DFT results

- Mg2MnTiN4 in P2/m, no. 10: r2SCAN (remark: has imaginary modes; without LO-TO splitting) ω_max(Γ) 713 cm-1
- NbRu5 in Cmmm, no. 65, with the lattice vectors of NbNi5: r2SCAN (remark: without LO-TO splitting) ω_max(Γ) 354 cm-1
- AuSi in Pnma, no. 62, with the lattice vectors of AuAl: SevenNet-0 (machine-learned potential) (remark: doubtful: it relaxed to a cell whose proportions differ from the given one's by over 8%; without LO-TO splitting) ω_max(Γ) 308 cm-1
- NaGaSe2 in R-3m, no. 166: PBEsol (remark: without LO-TO splitting) ω_max(Γ) 237 cm-1
- chalcopyrite silver indium sulfide: SevenNet-0 (machine-learned potential) (remark: without LO-TO splitting) ω_max(Γ) 292 cm-1
- MnFe2Si in Fm-3m, -1.6% biaxial strain in the (110) plane: HSE06 (remark: doubtful; without LO-TO splitting) ω_max(Γ) 323 cm-1
- Ca6ZrSe8 in Fm-3m, no. 225: PET-MAD-S 1.6 (machine-learned potential) (remark: without LO-TO splitting) ω_max(Γ) 271 cm-1
- anti-ReO3 copper nitride, [111] axis strained uniaxially by +1.5%: MACE-MPA-0 (machine-learned potential) (remark: without LO-TO splitting) ω_max(Γ) 594 cm-1 [measured: Cu3N (cubic anti-ReO3, Pm-3m): highest zone-centre phonon 629.1 cm⁻¹ (film, FTIR reflectivity and transmissivity)]
- V2Ir3Sn in P4/mmm, no. 123: MACE-MPA-0 (machine-learned potential) (remark: without LO-TO splitting) ω_max(Γ) 266 cm-1
- Mg2Sc2S2Se3 in P-3m1: r2SCAN+D3(BJ) (remark: without LO-TO splitting) ω_max(Γ) 474 cm-1
- MgNiCuZn in F-43m, no. 216, at p = 2.5 GPa: LDA (remark: without LO-TO splitting) ω_max(Γ) 350 cm-1
- Nb2NiSe2S4 in C2/m, no. 12: r2SCAN+rVV10 (remark: without LO-TO splitting) ω_max(Γ) 402 cm-1
- ZnSc2In in Pmmm, no. 47: HSE12s (remark: without LO-TO splitting) ω_max(Γ) 233 cm-1
- HfSnTe4 in C2/m, no. 12: HSE06+D3(BJ) (remark: without LO-TO splitting) ω_max(Γ) 187 cm-1
- Au2HgGeTe4 in I-42m, no. 121, [100] axis strained uniaxially by +1%: PET-MAD-S 1.6 (machine-learned potential) (remark: without LO-TO splitting) ω_max(Γ) 201 cm-1
- HfAl8 in I4/mmm, no. 139: PET-OMat-S (machine-learned potential) (remark: without LO-TO splitting) ω_max(Γ) 288 cm-1
- Co4SnS8 in F-43m, no. 216: r2SCAN (remark: without LO-TO splitting) ω_max(Γ) 415 cm-1
- tungstenite (tungsten disulfide) in P63/mmc, no. 194, +1.12% shear, axes [11-20] and [0001]: MACE-MPA-0+D3(BJ) (machine-learned potential) (remark: without LO-TO splitting) ω_max(Γ) 440 cm-1 [measured: unstrained WS2 (P63/mmc): highest zone-centre phonon 438.3 cm⁻¹ (powder, 300 K, infrared reflectance)]
- ordered Ba0.8Ca0.2Te in I4/mmm, no. 139, with the lattice vectors of Sr4CaTe5: PBEsol (remark: without LO-TO splitting) ω_max(Γ) 202 cm-1
- BaPdZnIn in R3m, no. 160: PET-MAD-S 1.6 (machine-learned potential) (remark: without LO-TO splitting) ω_max(Γ) 169 cm-1
- wolframite-type indium niobate: r2SCAN (remark: without LO-TO splitting) ω_max(Γ) 807 cm-1 [measured: highest zone-centre phonon 817 cm⁻¹ (powder, Raman spectroscopy)]
- Ag2TeI6 in R-3, no. 148: PET-OMat-S+D3(BJ) (machine-learned potential) (remark: without LO-TO splitting) ω_max(Γ) 149 cm-1
- BaLu2O4 in Fd-3m, no. 227: r2SCAN (remark: without LO-TO splitting) ω_max(Γ) 593 cm-1
- CaHfN2 in R-3m, no. 166: LDA (remark: without LO-TO splitting) ω_max(Γ) 639 cm-1
- Pd5PbAs in P4/mmm: PET-MAD-S 1.6 (machine-learned potential) (remark: without LO-TO splitting) ω_max(Γ) 218 cm-1
- ordered Mg0.4Zn0.6 in R-3m, no. 166: r2SCAN (remark: without LO-TO splitting) ω_max(Γ) 248 cm-1
- NbMo2C2N in Amm2, no. 38: r2SCAN (remark: without LO-TO splitting) ω_max(Γ) 631 cm-1
- MgCd3S2Se2 in Fmm2, no. 42: PBEsol (remark: without LO-TO splitting) ω_max(Γ) 325 cm-1
- TiTa2CN2 in P-3m1, no. 164: PBEsol (remark: without LO-TO splitting) ω_max(Γ) 684 cm-1
- CoC2N2S2 in C2/m, no. 12, at p = 0.5 GPa: rVV10 (remark: doubtful; without LO-TO splitting) ω_max(Γ) 2115 cm-1
- C7H4F2Se in P21/m: r2SCAN+D3(BJ)-ATM (remark: without LO-TO splitting) ω_max(Γ) 3189 cm-1
- cadmoselite (cadmium selenide), -2% isotropic strain within the (10-10) plane: HSEsol (remark: without LO-TO splitting) ω_max(Γ) 198 cm-1